Calculations on Hf1 Hg1 S2 in P3m1, #156 with DFT-HSE06 yield a calculated smallest direct gap of 0.61 eV, a calculated fundamental gap including spin–orbit effects of 0.31 eV and a calculated minimum direct band gap with spin-orbit coupling of 0.61 eV.
Calculations on Ag-site Cd (Cd_Ag) in Ag1 Pt3 in I4/mmm, #139 (1 out of 8) with r²SCAN+SOC (remark: doubtful: it includes the strain energy of another functional's geometry) yield a substitution energy of -0.9 eV.
Calculations on Ba1 Ca7 Mg5 in Imm2, #44 with DFT-r2SCAN yield a Fermi-level DOS projected onto Ba 5d orbitals (per eV per Ba atom) of 1.38 and a Fermi-level DOS projected onto Ca 3d orbitals (per eV per Ca atom) of 0.81.
With DFT-r2SCAN, we obtain for CaPd4P2 in P42/mnm a lattice parameter along the a axis of 7.793 Å and a unit-cell edge length c of 3.701 Å.
With r²SCAN+rVV10, we obtain for Cd2Sn2As3P in C2 a bulk modulus of 60 GPa.
With DFT-r2SCAN, we obtain for Ni1 Pt2 Sc3 in P4/mmm, #123 an interband ε_2 at 0.5 eV of 20, an interband ε_2 at 0.75 eV of 10, an interband ε_2 at 1 eV of 14, an interband ε_2 at 1.25 eV of 8.0, an interband ε_2 at 1.5 eV of 7.1 and an interband ε_2 at 2 eV of 6.6.
Calculations on K2Mo2O5(C2O4)2·2H2O in P21/c, #14 with r²SCAN+U+rVV10 yield a ΔE(VB1–VB2) of 0.00 eV.
With DFT-r2SCAN, we obtain for Cd1 Ge2 O4 Zn1 in Pm, #6 a heat of formation of -1.3 eV per atom.
With r²SCAN+rVV10, we obtain for cubic TiPtGe(100) deposited on L-Mg2NF(001) an interfacial work of separation of 2.24 J m⁻², a shortest interatomic distance across the interface of 2.05 Å and an interfacial dipole of 2.34 eV.
Calculations on interstitial Ga (Ga_i) in As2 Ga1 In1 in I-42d, #122 with r²SCAN+rVV10 with HSE06 band edges (remark: further charges may be stable) yield a (0/+) donor level above the valence band of 0.86 eV and a (0/+) donor level below the conduction band of 0.00 eV.
Calculations on As1 Au1 Sr2 in Fm-3m, #225 with DFT (LDA) yield a min. optical phonon freq. at Γ (imag. as negative) of 64.80 1/cm.
With r²SCAN+rVV10, we obtain for scheelite ZrGeO4(001) deposited on orthorhombic AlInN2(010) [wurtzite (10-10)] an interfacial work of separation of 1.90 J m⁻², a shortest interatomic distance across the interface of 1.86 Å and an interfacial dipole of 0.317 eV.
With r²SCAN + spin-orbit coupling, we obtain for p-type conduction in F4 Pb1 Pd1 in I4/mcm, #140 (remark: The undoped crystal's own electrons and holes change the coefficient by 10 μV/K or more up to 10¹⁹ per cm³ at 900 K, and the second set's often at heavier doping and lower temperature too. Those values, of which some even have their sign reversed, hang on the gap, and on giving electrons and holes the same relaxation time. r2SCAN usually makes a gap too narrow. HSE06 gives these bands a gap of 2.87 eV; The holes are so heavy that they may hop rather than move in bands, which the calculation assumes) a 600 K Seebeck coefficient when doped to 1e+18 carriers per cubic centimeter of 833 μV/K, a 600 K Seebeck coefficient when doped to 1e+19 carriers per cubic centimeter of 634 μV/K, a 600 K Seebeck coefficient when doped to 1e+20 carriers per cubic centimeter of 437 μV/K and a 600 K Seebeck coefficient when doped to 1e+21 carriers per cubic centimeter of 245 μV/K.
Measurements on PdTe2 (P-3m1) find a volume of 23.90 Å³/atom (113 K, diffraction). With DFT-HSE06, we obtain for palladium ditelluride in Pnnm, #58 (remark: doubtful: it relaxed to a cell whose proportions differ from the given one's by over 8%) a V/N of 26 Å3/atom.
Calculations on Bi1 Cu1 Pd2 in P4/mmm, #123 with DFT-r2SCAN yield a CIELAB lightness L* of 83, an a* value of 0.00, a CIELAB b* of 4 and a CIELAB chroma C* of 4.
With DFT-r2SCAN, we obtain for WV3N4 in Cmm2 a heat of formation of -1.1 eV per atom.
With r²SCAN + spin-orbit coupling, we obtain for C1 Fe1 Ge1 Mn2 in C2/m, #12 a MCA constant of 0.46 MJ/m³ and a magnetocrystalline anisotropy energy of 0.059 meV per magnetic atom.
With DFT-r2SCAN, we obtain for NaBe2Ni7ScAl12O36 in P-6 a V/N of 9 Å3/atom.
With DFT-HSE06, we obtain for C28H28N4O2S2 in P-1, #2 a calculated smallest direct gap of 3.09 eV and a calculated fundamental gap including spin–orbit effects of 3.09 eV.
Calculations on tetragonal scheelite bismuth vanadate in I41/a, #88 with DFT-r2SCAN yield an electron polaron level below the CBM of 1.08 eV, a self-trapping energy of the electron polaron of 0.42 eV and a depth of the small electron polaron state localised on bismuth of 0.00 eV.
With DFT-PBEsol, we obtain for As2 Ca1 O8 Pt1 in C2/m, #12 ((001) in-plane biaxial strain of -1%) a min. optical phonon freq. at Γ (imag. as negative) of 41.49 1/cm, a mean high-frequency relative permittivity of 4.297 and a mean long-wavelength refractive index of 2.073.
Calculations on Cl1 H2 Tm1 in R-3m, #166 with r²SCAN+rVV10 yield a V/N of 14 Å3/atom.
With r²SCAN+rVV10, we obtain for Si4N2O5 glass (remark: a learned potential made the glass; the cells have voids; this method failed its lab check; its conductivities tend to be low) a thermal conductivity at 300 K from Allen-Feldman theory of 0.973 W/m-K and a 300 K thermal diffusivity of 0.550 mm²/s.
Calculations on Co1 Cr3 Nb1 Ta1 in P2/c, #13 (2/2 superlattice) with MACE-MPA-0 (machine-learned potential) yield a bulk modulus of 198 GPa.